Computed values

compound & space group & case & theory & remark & result & expt. \\
\hline
Hg4STe3 & C2/m & - & PBEsol & - & near-Fermi-level density of states (DOS, window half-width ≈ 0.2 eV) 0.495 states/eV per atom & - \\
Na$_{3}$Pu$_{2}$F$_{8}$ & Cmmm, no. 65 & - & r2SCAN+U & - & Na–F nearest-neighbor distance 2.29 Å; Pu–F nearest-neighbor distance 2.38 Å & - \\
bismuthinite (bismuth trisulfide) & Pnma, no. 62 & -0.8% uniaxial strain along [001] & r2SCAN+D3(BJ) & - & mean atomic volume 24.9 Å³ per atom & unstrained Bi2S3 (Pnma): volume = 25.36 Å³/atom (diffraction) \\
WSn$_{3}$S$_{6}$Se$_{2}$ & Pm, no. 6 & - & LDA & doubtful: it includes the strain energy of another functional's geometry & formation enthalpy -0.57 eV/atom & - \\
CuNbO$_{3}$ & C2/m, no. 12 & -1% biaxial strain in the (001) plane & HSE06 & - & calculated minimum direct energy gap 2.471 eV; strain-induced change in total energy 1.059 meV atom⁻¹; mean in-plane stress (negative in compression) -1.230 GPa & unstrained CuNbO3 (C2/m): smallest direct gap = 2.09 eV (powder, diffuse reflectance) \\
Na3AcNp2Te6 & C2/m & - & r2SCAN+rVV10 & - & mean atomic volume 33.9 Å³ per atom & - \\
Mn$_{2}$Au (001) on a fcc Co (100) substrate & - & - & r2SCAN+rVV10 & - & ideal work of separation 3.45 J m-2; smallest cross-interface atomic separation 2.32 Å; contact potential difference Φ(Mn$_{2}$Au) − Φ(Co) -0.55 eV & - \\
Y$_{2}$PCl$_{2}$ & P-3m1, no. 164 & - & r2SCAN+rVV10 & - & Fermi-level DOS projected onto Y 4d orbitals (per eV per Y atom) 0.51; Fermi-level DOS projected onto P 3p orbitals (per eV per P atom) 0.051; Fermi-level DOS projected onto Cl 3p orbitals (per eV per Cl atom) 0.037 & - \\
Mn$_{5}$Fe & Cmmm, no. 65 & - & r2SCAN & - & average energy of a set of vacancies 1.60 eV & - \\
SrYS$_{2}$ & R-3m, no. 166 & - & r2SCAN & - & electric field gradient V$_{zz}$ at Sr -1.81 ×10²¹ V/m²; EFG asymmetry (Sr) 0.00; unsigned quadrupole coupling constant (QCC) of Sr 13.4 MHz; highest zero-field quadrupole resonance frequency of the Sr nuclei 2.23 MHz; electric field gradient V$_{zz}$ at Y 0.53 ×10²¹ V/m²; EFG asymmetry (Y) 0.00 & - \\
Sr$_{3}$Al$_{3}$Ge$_{2}$SbO$_{14}$ & P321, no. 150 & - & r2SCAN & - & electric field gradient V$_{zz}$ at Sb -4.54 ×10²¹ V/m²; EFG asymmetry (Sb) 0.00; unsigned quadrupole coupling constant (QCC) of Sb 59.6 MHz; highest zero-field quadrupole resonance frequency of the Sb nuclei 17.9 MHz & - \\
Al2GeO & I-42d & electrons & HSE06 + spin-orbit coupling & - & S at carrier concentration 1e+18 cm⁻³ and T = 600 K 10 μV/K; S at carrier concentration 1e+19 cm⁻³ and T = 600 K 8 μV/K; S at carrier concentration 1e+20 cm⁻³ and T = 600 K -22 μV/K; S at carrier concentration 1e+21 cm⁻³ and T = 600 K -31 μV/K & - \\
pyrochlore dysprosium dititanate & - & - & r2SCAN & - & number of electrons in occupied 5d states per Dy atom 1.1; dysprosium 5d band centre (filled states only, valence band top at zero) -2.98 eV; number of electrons in occupied 3d states per Ti atom 1.9; titanium 3d band centre (filled states only, valence band top at zero) -3.19 eV; number of electrons in occupied 2p states per O atom 4.9; oxygen 2p band centre (filled states only, valence band top at zero) -2.24 eV & - \\
rock-salt barium monotelluride & Fm-3m, no. 225 & Na replacing Ba (NaBa) & r2SCAN+rVV10 with HSE06 band edges & further charges may be stable & (0/−) defect level above the top of the valence band 0.29 eV; (0/−) defect level below the bottom of the conduction band 2.01 eV & - \\
NiTe$_{6}$O$_{13}$ & R-3, no. 148 & - & r2SCAN+U & - & average on-site IFC (Ni) 144 N/m; average on-site IFC (Te) 391 N/m; average on-site IFC (O) 195 N/m & - \\
Zr$_{2}$PTe & P6$_{3}$/mmc, no. 194 & - & r2SCAN & - & λ at the reflectance dip 410 nm; reflectivity at the bottom of the spectral dip 35 % & - \\
TlAuUSe3 & Cmcm & - & r2SCAN+rVV10 & - & formation enthalpy -0.93 eV/atom & - \\
Ni2AlSi & P21 & - & r2SCAN & - & average Bader volume per Ni atom 14.1 Å³; average Bader volume per Al atom 5.1 Å³; average Bader volume per Si atom 12.6 Å³ & - \\
columbite-type zinc metavanadate & - & electron trapped by its own lattice distortion & r2SCAN & - & energy gain upon self-trapping 0.35 eV; E$_{c}$ − E$_{t}$ 0.95 eV; structural distortion energy ΔE$_{dist}$ 0.60 eV; activation energy for hopping 0.10 eV & - \\
Sc$_{2}$MgNi & P4/mmm, no. 123 & - & r2SCAN & - & Sc–Ni nearest-neighbor distance 2.71 Å; distance between nearest magnesium atoms 3.18 Å & - \\
CaCu & Cmcm, no. 63 & - & r2SCAN & - & mean atomic volume 23.6 Å³ per atom & - \\
Ba$_{3}$Mg$_{4}$Si$_{4}$ & Immm, no. 71 & - & r2SCAN & - & number of electrons in occupied 5p states per Ba atom 6.0; occupied Ba 5p band center relative to the Fermi level -13.71 eV; number of electrons in occupied 3p states per Si atom 4.2; occupied Si 3p band center relative to the Fermi level -2.02 eV & - \\
K3AlF6 & I4/m & on the lattice of Rb3AlF6 & G0W0+BSE & - & E$_{b}$ (lowest direct exciton) 1.862 eV; energy of the first bright exciton 9.238 eV; RI at 589 nm (incl. excitons) 1.353 & unstrained K3AlF6 (I41/a): refractive index = 1.377 (at 589 nm) \\
CaIn$_{2}$P$_{2}$ & P6$_{3}$/mmc, no. 194 & - & r2SCAN & - & max. phonon frequency 328 cm-1; highest LO phonon frequency at Γ 328 cm-1; first moment of the normalized phonon density of states 181 cm-1; Debye characteristic temperature from the first moment of the phonon spectrum 347 K; maximum phonon gap width Δω$_{max}$ 0 cm-1; vibrational zero-point energy 33.6 meV atom⁻¹ & - \\